DFT results

- Y5Cu2Sb [I4/mcm]: DFT (r2SCAN) yttrium 4d density of states at the Fermi energy per eV per yttrium atom 1.04, copper 3d density of states at the Fermi energy per eV per copper atom 0.098, antimony 5s density of states at the Fermi energy per eV per antimony atom 0.016, antimony 5p density of states at the Fermi energy per eV per antimony atom 0.14
- VZn [Cmmm]: DFT (r2SCAN) ΔH<sub>f</sub> -0.07 eV per atom
- TiPt8 on Ga2AsP(110): DFT (r2SCAN) interfacial energy σ 0.04 J m⁻²
- Cs<sub>2</sub>NaAu<sub>2</sub> [C2/c, no. 15]: DFT (r2SCAN) bare conduction-electron plasma energy E<sub>p</sub> 2.00 eV, minimum Drude plasma frequency over polarization directions 1.67 eV, energy of the lowest-lying plasmon 6.25 eV, fraction of incident sunlight absorbed by an opaque specimen 69 %, daylight transmittance of a 10 nm film 64 %, hyperbolic spectral bandwidth Δ(ħω) 0.00 eV
- B20 RuGe [P213], Ga on Ge's site, in the growth that favours it most: r2SCAN with HSE06 band edges defect formation energy of the 0 charge state for E<sub>F</sub> at the valence band edge 0.24 eV, defect formation energy of the -1 charge state for E<sub>F</sub> at the valence band edge 0.25 eV
- Zr<sub>5</sub>Te<sub>6</sub> (10-10) [P-3m1] on top of Mo<sub>3</sub>Ga (111) [Pm-3n]: r2SCAN+rVV10 separation work 2.85 J m⁻², shortest nearest-neighbor distance across the interface 2.63 Å, work function of Zr<sub>5</sub>Te<sub>6</sub> minus that of Mo<sub>3</sub>Ga 0.18 eV
- La2NiO4 [Cmce]: DFT (PBEsol) DOS near E<sub>F</sub> (about ±0.4 eV) 0.269 states/eV per atom, spin polarisation near the Fermi level -42.55 %, largest local spin magnetic moment μ<sub>spin</sub> 0.430 μ_B; vs observed: ordered moment 1.7 μB (for Ni, roughly, by neutron diffraction)
- NiBiAs [P21/c]: DFT (r2SCAN) nickel 3d density of states at the Fermi energy per eV per nickel atom 0.50, bismuth 6s density of states at the Fermi energy per eV per bismuth atom 0.051, bismuth 6p density of states at the Fermi energy per eV per bismuth atom 0.29, arsenic 4s density of states at the Fermi energy per eV per arsenic atom 0.044, arsenic 4p density of states at the Fermi energy per eV per arsenic atom 0.36
- SrCd<sub>2</sub>Ga<sub>2</sub> [I4/mmm, no. 139]: DFT (r2SCAN) principal component of the electric field gradient at the strontium site 2.70 ×10²¹ V/m², η<sub>Q</sub>(Sr) 0.00, magnitude of the Sr quadrupole coupling constant 19.9 MHz, highest Sr NQR frequency 3.31 MHz, principal component of the electric field gradient at the cadmium site -3.29 ×10²¹ V/m², η<sub>Q</sub>(Cd) 0.00
- CaLaAg<sub>3</sub> [Cmcm, no. 63]: DFT (r2SCAN) C11 52.5 GPa, C12 33.8 GPa, C13 37.3 GPa, C22 76.9 GPa, C23 54.0 GPa, C33 78.7 GPa
- HfNiP [P-6m2, no. 187], Fe<sub>Ni</sub> defect, 1 of 12 replaced: DFT (PBEsol) DOS near E<sub>F</sub> (about ±0.4 eV) 0.494 states/eV per atom
- Ga<sub>4</sub>Se<sub>3</sub>S [Cm, no. 8], ordered Cm structure with 50% unlike-atom pairs: rVV10 volume 24.8 Å³/atom
- CaPd<sub>2</sub>Al<sub>5</sub> [Immm, no. 71]: DFT (r2SCAN) interband imaginary permittivity ε″ at 0.5 eV 48, interband imaginary permittivity ε″ at 0.75 eV 41, interband imaginary permittivity ε″ at 1 eV 40, interband imaginary permittivity ε″ at 1.25 eV 28, interband imaginary permittivity ε″ at 1.5 eV 22, interband imaginary permittivity ε″ at 2 eV 17
- Al5CuPtSr [Imm2, orthorhombic], neutral Al(Pt), 32-atom cell, chemical potentials of the pure elements: optB88-vdW (remark: doubtful: it includes the strain energy of another functional's geometry) formation energy 2.85 eV
- CsBaFe<sub>3</sub>F<sub>12</sub> [C2/c, no. 15]: r2SCAN+U cesium 5p occupation number per atom 6.0, barycentre of the filled part of the Cs 5p band referenced to the valence band edge E<sub>v</sub> -4.92 eV, barium 5p occupation number per atom 6.0, barycentre of the filled part of the Ba 5p band referenced to the valence band edge E<sub>v</sub> -9.19 eV, iron 3d occupation number per atom 5.5, barycentre of the filled part of the Fe 3d band referenced to the valence band edge E<sub>v</sub> -5.25 eV
- Zn<sub>2</sub>GeSiSbAs<sub>3</sub> [P1, no. 1]: DFT (r2SCAN) hole effective mass m<sub>h</sub>* harmonically averaged over directions 0.128 m0, ω<sub>max</sub>(Γ) of the simulation cell 376.1 1/cm, excess enthalpy over a mechanical mixture of I-4 Zn<sub>2</sub>GeSiAs<sub>4</sub> and I-4 Zn<sub>2</sub>GeSiSb<sub>4</sub> 19.12 meV atom⁻¹